First-principles data

| Crystal | Space group | Case | Functional | Remark | Result | lab value |
|---|---|---|---|---|---|---|
| La4Pd3Pt | Pmm2 | - | r²SCAN | - | shear elastic modulus 19.2 GPa; modulus of elasticity in tension 53.1 GPa; Poisson's ratio 0.38; calculated density 8.70 g/cm3; incompressibility K 74.6 GPa; universal anisotropy index A^U 0.59 | - |
| UFe2Si2 | I4/mmm | - | r²SCAN | - | lightness in the CIE L*a*b* color space 76; CIE 1976 a* coordinate -1; b* 5; chroma (C*ab) 5 | - |
| Ca2Cr3O8 | #2 | - | r2SCAN+U | - | mh* (13° from b) 1.8 mₑ; effective hole mass along a direction tilted 8° from the normal to the a–b plane 6.2 mₑ; hole effective mass at 11° from the a axis 8.5 mₑ | - |
| zinc-blende AlAs | #216 | biaxially strained by -1.5% in the (001) plane | r²SCAN | without LO-TO splitting | highest optical phonon frequency at Γ 368 cm⁻¹ | unstrained AlAs (zinc blende, F-43m): highest zone-centre phonon 363 cm⁻¹ (Raman) |
| Ce3BiTe2 | P-3m1 | - | r2SCAN+rVV10 | - | volume 33.8 A^3/atom | - |
| As6Be5Sr3Zn | #157 | - | r2SCANh | - | volume 19.6 A^3/atom | - |
| CGe2LaMo2 | #123 | - | r²SCAN | - | nearest-neighbour Mo–C distance 2.13 Å; first-neighbor distance r(Ge–Ge) 2.51 Å; nearest-neighbour La–C distance 2.81 Å | - |
| Ba2O5Pu | #15 | - | r2SCAN shifted to the HSE06 gap | - | principal index of refraction at λ = 589 nm with vibration direction 5° from c 2.05; refractive index at 589 nm in a direction 4° from the b axis 2.07; refractive index at 589 nm nearly normal to the bc plane 2.09 | - |
| MnFeAl4 | P4/mmm | (101) surface, ending in 2 Al over MnFe | r²SCAN | - | displacement of surface aluminum atoms away from the middle of the slab 0.02 Å | - |
| TiFeAs | P-62m | - | r²SCAN | - | computed bandgap 0.00 eV | - |
| CdHgSeTe | #160 | (11-20) face, 4.5 Å thick | LDA | - | valence band maximum below the vacuum level 5.51 eV | - |
| AgAlBaGa2 | #119 | - | r²SCAN | - | avg. Im ε_inter for λ from 800 to 2500 nm 24 | - |
| GeHg2O4 | #70 | substitutional Cl on the O site (ClO) | HSE06 | - | E(+1/0) - E_VBM 2.24 eV; donor ionization energy (+1/0) 0.04 eV | - |
| O8SnSrV2 | #15 | substitutional Al on the Sn site (Al_Sn) | HSE06 | - | E(+1/−1) - E_VBM 1.06 eV; E_CBM - E(+1/−1) 3.79 eV | - |
| GaIn2Zr3 | #123 | -2.25% strain along the [100] axis, no transverse cell relaxation | HSE06 | - | computed bandgap 0.00 eV | - |
| Pb3Se2SnTe2 | #8 | - | PBEsol | without LO-TO splitting | highest optical phonon frequency at Γ 126 cm⁻¹ | - |
| Si3Ti13 | #25 | - | r²SCAN | - | d ln M/d ln V 5.29 | - |
| Lu3SnC | Pm-3m | - | r²SCAN | - | volume-normalized absorption cross section of a small nanosphere in water (400–700 nm) 13 μm²/μm³; volume-normalized absorption cross section of a small nanosphere in water (700–1350 nm) 4.2 μm²/μm³ | - |
| melt-quenched amorphous Si2N2O | - | N on the O site (NO), site-averaged | r²SCAN | the same calculation in HSE06 failed its lab check in oxides; a learned potential made the glass | E(+1/0) - E_VBM -0.06 eV; acceptor ionization energy (0/−1) 0.86 eV | - |
| Ca2LaZn2 | P4/mbm | - | r²SCAN | - | ΔEf -0.20 eV atom⁻¹ | - |
| AsCaO3 | #63 | - | r²SCAN | - | reflectance (λ = 450 nm) 38 %; reflectance (λ = 550 nm) 39 %; reflectance (λ = 633 nm) 39 %; reflectance (λ = 650 nm) 39 % | - |
| pre-perovskite PbTiO3 | I4/m | electrons | HSE06+SOC | - | thermopower at 300 K for a doping level of 1e+18 cm⁻³ -539 μV K⁻¹; thermopower at 300 K for a doping level of 1e+19 cm⁻³ -342 μV K⁻¹; thermopower at 300 K for a doping level of 1e+20 cm⁻³ -155 μV K⁻¹; thermopower at 300 K for a doping level of 1e+21 cm⁻³ -30 μV K⁻¹ | - |
| BaCl6Hf | #15 | - | r2SCAN+rVV10 | - | ΔEf -2.52 eV atom⁻¹ | - |
| CuInSe3Sr | #11 | at T = 300 K | r2SCAN+rVV10 | - | force from third-order IFCs as % of that from second-order IFCs at classical thermal displacements 24; percentage share of four-phonon interactions in the scattering of heat-conducting phonons 7; coherence contribution to lattice thermal conductivity in percent 16 | - |
| NTi4 | #65 | - | r²SCAN | elastically unstable | 11 component of the elastic stiffness tensor in Voigt notation 218 GPa; 12 component of the elastic stiffness tensor in Voigt notation 124 GPa; 13 component of the elastic stiffness tensor in Voigt notation 95.2 GPa; 22 component of the elastic stiffness tensor in Voigt notation 289 GPa; 23 component of the elastic stiffness tensor in Voigt notation 58.3 GPa; 33 component of the elastic stiffness tensor in Voigt notation 285 GPa | - |
| CCaCsFO3 | #189 | - | r²SCAN | - | energy above the convex hull 0.0 meV atom⁻¹; atomization energy per atom 5.44 eV atom⁻¹; calculated density 3.70 g/cm3 | - |
| Ag2GeF6 | P21/c | - | r²SCAN | - | average phonon frequency of the Ag atoms 76 cm⁻¹; average phonon frequency of the Ge atoms 301 cm⁻¹; average phonon frequency of the F atoms 313 cm⁻¹ | - |
| Co/6H-SiC(000-1) | - | - | r2SCAN with HSE06 band edges | this method failed its lab check | Schottky barrier height for electrons 1.12 eV; Schottky barrier height for holes 1.79 eV | Co on SiC (6H): Schottky barrier for electrons 1.39 eV (300 K value of linear temperature fit, C-V) |
| Ag4Ni3O10Sb2 | #12 | - | r2SCAN+U | - | specific heat at constant volume at 298 K 0.368 J/(g K) | - |
| Al7LaZn5 | #44 | - | r²SCAN | - | bulk modulus B 84 GPa | - |
| S3SeZr2 | #12 | nanosheet, 2 monolayers | HSE06+D3 | - | cleaving energy 0.22 J/m² | - |
| AgAlS2 | #33 | - | r²SCAN | - | static k value 7.6 | - |